According to B3LYP, double perovskite Cs2NaFeCl6 (using the Hubbard-U-corrected r2SCAN-rVV10 structure) has a calculated smallest direct gap of 3.18 eV. Measurements on it find an optical gap of 2.1 eV (roughly, at room temperature, by optical absorption and photoluminescence, on a single crystal). According to DFT-r2SCAN, Ca2Al2O5 (Fmmm) has a C44 of 103 GPa, a C55 of 106 GPa and a C66 of 70.3 GPa. At the DFT-r2SCAN level, LiCuNp2O2Te2 (P-4m2) shows a spacing between the uppermost valence band and the next one of like spin of 0.00 eV. At the DFT-PBEsol level, YTiAl4 (F-43m) (on the lattice of YScAl4) shows an electronic DOS in a window of about ±0.2 eV centered on the Fermi energy of 0.514 states/eV per atom, a direction-averaged ωp of 2.493 eV and a directionally averaged resistivity–mean free path product of 26.40 10⁻¹⁶ Ω m². According to DFT-r2SCAN, La3CuZn3 (Imm2) has a 5d-projected local density of states at the Fermi level per eV per lanthanum atom of 1.34, a 4f-projected local density of states at the Fermi level per eV per lanthanum atom of 0.15, a 3d-projected local density of states at the Fermi level per eV per copper atom of 0.085 and a 3d-projected local density of states at the Fermi level per eV per zinc atom of 0.012. At the DFT-r2SCAN level, YAu2Ga2 (I4/mmm) shows an Y quadrupolar asymmetry parameter ηQ of 0.00, an EFG Vzz (Ga) of 0.56 ×10²¹ V/m², a Ga quadrupolar asymmetry parameter ηQ of 0.00, a Ga NQCC (absolute value) of 2.32 MHz and a highest ν_NQR(Ga) of 1.16 MHz. According to DFT-r2SCAN, Sc3HgO (Pm-3m) has a 3d-projected local density of states at the Fermi level per eV per scandium atom of 0.69, a 5d-projected local density of states at the Fermi level per eV per mercury atom of 0.045 and a 2p-projected local density of states at the Fermi level per eV per oxygen atom of 0.022. According to DFT-r2SCAN, AgZn4Al (C2/c) has a C11 of 205 GPa, a C12 of 55.0 GPa, a C13 of 68.0 GPa, a C22 of 55.0 GPa, a C23 of 56.6 GPa and a C33 of 142 GPa.